Computed values

Cs₂CrTe₃O₁₂ [R3̄m] was studied in r2SCAN shifted to the HSE06 gap, where its index of refraction at 589 nm for light polarized perpendicular to the c-axis equals 2.01 and its refractive index nc at 589 nm equals 2.19.

Within r2SCAN+U shifted to the HSE06 gap, U₂I₆Br [P1] is found to have an index of refraction at 589 nm for light polarized 8° from the c-axis of 1.97, a refractive index at 589 nm in a direction 22° from the a axis of 2.03 and a RI (λ = 589 nm, close to the ac-plane normal) of 2.06.

Within r2SCAN+U shifted to the HSE06 gap, CsFe₃(SeO₃)₂F₆ [P3̄m1] is found to have an index of refraction at 589 nm for light polarized perpendicular to the c-axis of 1.84 and a refractive index nc at 589 nm of 1.68.

Within r2SCAN shifted to the HSE06 gap, KCa₂PuO₆ [R3] is found to have an index of refraction at 589 nm for light polarized perpendicular to the c-axis of 2.09 and a refractive index nc at 589 nm of 2.06.

Mn₄SiO₄(TeO₃)Br₂ [P2₁/m] was studied in r2SCAN+U+rVV10 shifted to the HSE06 gap, where its real part of the refractive index for E ∥ b at 589 nm equals 1.98, its index of refraction at 589 nm for light polarized 22° from the c-axis equals 1.99 and its refractive index at 589 nm in a direction 18° from the a axis equals 2.12.

Na₂Mn₃Cl₈ [R3̄m] was studied in r2SCAN+U shifted to the HSE06 gap, where its index of refraction at 589 nm for light polarized perpendicular to the c-axis equals 1.73 and its refractive index nc at 589 nm equals 1.72.

VO(SeO₃)·H₂O [P1̄] was studied in r2SCAN+U+rVV10 shifted to the HSE06 gap, where its refractive index at 589 nm in a direction 43° from the a axis equals 1.84, its index of refraction at 589 nm for light polarized 33° from the c-axis equals 1.91 and its refractive index at 589 nm in a direction 22° from the b axis equals 2.05.

C₁₄H₈N₂ [P2₁/c] was studied in r2SCAN+rVV10 shifted to the HSE06 gap, where its refractive index at 589 nm in a direction 34° from the a axis equals 1.56, its index of refraction at 589 nm for light polarized 29° from the c-axis equals 2.06 and its real part of the refractive index for E ∥ b at 589 nm equals 2.55.

Pb3Cd2O8 [C2/m] was studied in r2SCAN shifted to the HSE06 gap, where its real part of the refractive index for E ∥ b at 589 nm equals 2.41, its refractive index at 589 nm in a direction 28° from the a axis equals 2.45 and its index of refraction at 589 nm for light polarized 41° from the c-axis equals 2.49.

Within r2SCAN shifted to the HSE06 gap, KGa(PO4)F [Pna21] is found to have a refractive index na at 589 nm of 1.58, a real part of the refractive index for E ∥ b at 589 nm of 1.58 and a refractive index nc at 589 nm of 1.57.

Experimentally, MgScAlO4 (R-3m) has a refractive index of 1.7489 (at 1690 nm, along c, Mueller-matrix ellipsometry). Experimentally, MgScAlO4 (YbFe2O4 type, R-3m) has a refractive index of 1.8237 (single crystal, at 900 nm, in the basal plane, variable angle spectroscopic ellipsometry). MgScAlO₄ [Imma] was studied in r2SCAN shifted to the HSE06 gap, where its refractive index na at 589 nm equals 1.80, its real part of the refractive index for E ∥ b at 589 nm equals 1.82 and its refractive index nc at 589 nm equals 1.83.

C₃₆H₂₆N₈ [P1̄] was studied in r2SCAN+rVV10 shifted to the HSE06 gap, where its refractive index at 589 nm in a direction 37° from the b axis equals 1.70, its index of refraction at 589 nm for light polarized 42° from the c-axis equals 2.09 and its refractive index at 589 nm in a direction 55° from the b axis equals 2.48.

Cs₂TlSbO₄ [I4̄] was studied in r2SCAN+rVV10 shifted to the HSE06 gap, where its index of refraction at 589 nm for light polarized perpendicular to the c-axis equals 1.99 and its refractive index nc at 589 nm equals 1.94.

Within r2SCAN+rVV10 shifted to the HSE06 gap, Y6CoBr10 [P-1] is found to have a refractive index at 589 nm in a direction 41° from the b axis of 1.99, an index of refraction at 589 nm for light polarized 33° from the c-axis of 2.25 and a refractive index at 589 nm in a direction 53° from the b axis of 2.32.

Within r2SCAN+rVV10 shifted to the HSE06 gap, RbTlGeS₃ [C2/m] is found to have a real part of the refractive index for E ∥ b at 589 nm of 2.34, a refractive index at 589 nm in a direction 23° from the a axis of 2.39 and an index of refraction at 589 nm for light polarized 58° from the c-axis of 2.55.

Ba₃SrRu₂O₉ [C2/c] was studied in r2SCAN shifted to the HSE06 gap, where its real part of the refractive index for E ∥ b at 589 nm equals 2.26, its refractive index na at 589 nm equals 2.26 and its refractive index nc at 589 nm equals 2.44.